- Ba3Co10O17 (R-3m, hexagonal axes, 90 atoms per cell, 296 K, diffraction): unit cell volume (measured) 1008 Å³
- LaNi5 (D2d, P6/mmm, 6 atoms per cell): unit cell volume (measured) 86.79 Å³
- Hf2SnC (P63/mmc, Z = 2): unit cell volume (measured) 135.8 Å³
- K3Bi (Na3As type, P63/mmc, Z = 2): unit cell volume (measured) 361.4 Å³
- Lu2O2Bi (ThCr2Si2 type, I4/mmm, Z = 2, polycrystal, near-ideal composition, nominal Lu2O1.6Bi1.4, powder XRD Rietveld): unit cell volume (measured) 189.4 Å³
- Na5Al3F14 (chiolite, P4/mnc, 44 atoms per cell): unit cell volume (measured) 512.9 Å³
- ScP (NaCl type, Fm-3m, Z = 4, powder): unit cell volume (measured) 150 Å³
- BaBiO3 (C2/m, 20 atoms per cell, diffraction): unit cell volume (measured) 327 Å³
- LuCo3B2 (P6/mmm, Z = 1, diffraction): unit cell volume (measured) 64.64 Å³
- Nd2Zr2O7 (cubic pyrochlore, Fd-3m, Z = 8, 300 K, powder x-ray diffraction): unit cell volume (measured) 1219 Å³
- C10H4NS2 (P21, Z = 4, 298 K, diffraction): unit cell volume (measured) 827.2 Å³
- BiAsO4 (I41/a, 24 atoms per cell, X-ray powder diffraction): unit cell volume (measured) 302.3 Å³
- CaClOH (P63mc, Z = 2, X-ray powder diffraction): unit cell volume (measured) 128.1 Å³
- Ni3P2O8 (P21/c, Z = 2, diffraction): unit cell volume (measured) 276.8 Å³
- CaIrO3 (Cmcm, 20 atoms per cell, 298 K, diffraction): unit cell volume (measured) 226.8 Å³
- Ba5Al5Pb (P-6m2, Z = 1, diffraction): unit cell volume (measured) 354.7 Å³
- H10C5N2O2 (P-4n2, Z = 4, 130 K, diffraction): unit cell volume (measured) 703.7 Å³
- TlBa2Ca2Cu3O9 (Tl-1223, P4/mmm, 17 atoms per cell, oxygen-deficient, O9-delta): unit cell volume (measured) 236.2 Å³
- SbCS3NF6 (P-1, Z = 2, 173 K, diffraction): unit cell volume (measured) 396.8 Å³
- H4C2O (P21/c, 28 atoms per cell, 100 K, diffraction): unit cell volume (measured) 251.8 Å³
- RbMgF3 (6L hexagonal perovskite, P63/mmc, 30 atoms per cell): unit cell volume (measured) 423.6 Å³
- ZrCuSiP (P4/nmm, 8 atoms per cell): unit cell volume (measured) 120.2 Å³
- C7H7Cl5Ru (P-1, Z = 2, 173 K, diffraction): unit cell volume (measured) 553 Å³
- Li3As (DO18, P63/mmc, Z = 2): unit cell volume (measured) 131.3 Å³